## PdSeS (space group No. 4), gap: HSE06, wavelength: 2000, thickness: 500
r²SCAN+rVV10 with independent particles and HSE06's gap results
independent-particle electronic dielectric constant: 11.09

## AlOCl (space group No. 59)
r²SCAN+rVV10 results
net magnetization: 0.0 μ_B/atom

## zinc vanadium nitride (Zn₂VN₃) (space group No. 36)
r²SCAN+rVV10 results
atomic volume: 11 A^3/atom

## hafnium tantalum oxide (HfTa₃O₈) (space group No. 47)
LDA results
DOS near EF (about ±0.4 eV): 0.392 states/eV per atom

## cubic BAs (space group No. 216), +1.6% biaxial strain parallel to (111), zero out-of-plane strain
BLYP results
conduction-band effective mass: 0.32 m_e

## Nb₁₂AlGe₂Te (space group No. 202), (1 1 1)-oriented surface
PBEsol results
E_surf: 1.9 J/m²

## intermetallic Zr₅Sn₄ (space group No. 193)
r2SCAN results
theoretical density: 7.69 g cm⁻³
formation energy ΔEcp relative to the most competing phases: -38 meV per atom
cohesion energy: 5.26 eV/atom
D(EF): 0.48 per eV per atom

## scandium titanium germanide (ScTiGe) (space group No. 62)
PBEsol results
ΔEf: -0.7 eV/atom

## gallium aluminum arsenide (GaAlAs₂) (space group No. 156)
PBEsol results
remark: without LO-TO splitting
highest-frequency Γ mode without LO–TO splitting: 354 cm⁻¹

## sodium iridium oxide (Na₄IrO₄) (space group No. 47)
r2SCAN results
atomic volume: 15 A^3/atom

## LuAsO₄ (space group No. 141)
LDA results
conduction-band effective mass: 0.42 m_e

## dysprosium copper arsenide (DyCuAs₂) (space group No. 129), (1 0 2)-oriented surface
learned potential, on a structure that it relaxed and DFT didn't results
adsorption energy of atomic hydrogen with the structure optimized and evaluated by a machine-learning potential: -0.30 eV
ΔE_ads of CH₃ (ML potential for both geometry optimisation and energy): 0.28 eV
MLP-predicted Ead of H minus that of CH₃ on the MLP-relaxed structure: -0.58 eV

## α-GaTe
r²SCAN, of the electrons alone, at long wavelengths results
linear birefringence: 0.359
refraction index: 2.940

## intermetallic NaZn₂Ga₂ (space group No. 139)
LDA results
DOS near EF (about ±0.2 eV): 0.412 states/eV per atom

## ScCr₃Se₄S₂ (space group No. 2)
HSE06 results
calculated smallest valence-to-conduction band separation at the same k-point: 0.76 eV
theoretical density: 4.69 g cm⁻³

## HfPd2In (space group Fm-3m)
LDA results
single-crystal elastic constant C44: 77.24 GPa
polycrystalline Poisson's ratio ν (Hill average): 0.394

## iron vanadium molybdenum oxide (FeVMoO₇) (space group No. 2)
r²SCAN+U results
atomic volume: 14 A^3/atom
measured: volume = 14.30 Å³/atom (153 K, diffraction)

## CaTmNiGe3 (space group Cmmm)
r2SCAN results
ΔEf: -0.7 eV/atom

## LiBO2 (space group I-42d)
a calculation of effective masses (r²SCAN on HSE06's structure, without spin-orbit coupling) results
mh* along the lightest direction: 1.62 m_e
mh* along the heaviest direction: 2.01 m_e
energy separation between the highest and second-highest valence bands at the VBM k-point: 0.28 eV
minimum CB to CB+1 separation ΔE_min around the CBM: 0.99 eV
smallest energy separation to the next band among states near the valence band maximum: 0.19 eV

## Sr3Ga2N4 (space group Pnna)
r2SCAN results
ion-clamped dielectric constant: 5.54
lowest zone-center optical phonon frequency: 35 cm⁻¹
maximum phonon frequency ω_max at Γ (with NAC): 647 cm⁻¹

## gamma-InSe (space group R3m)
r2SCAN results
r2SCAN-calculated ε_inf: 7.23
measured: electronic permittivity = 7 (layered, along c, reflectivity)

## KCuHf(CN₂)₃ (space group No. 173)
r²SCANh results
ΔEf: -0.5 eV/atom

## Ge₂SiN₄ (space group No. 9), +1.2% shear deformation between [100] and [010]
HSE06@PBE results
calculated minimum direct band gap: 3.900 eV

## 0.7 µm of AlAs, doped to 5e15 cm⁻³
VASP (mBJ) results
breakdown voltage: 37.0 V
electron ionization threshold energy: 3.51 eV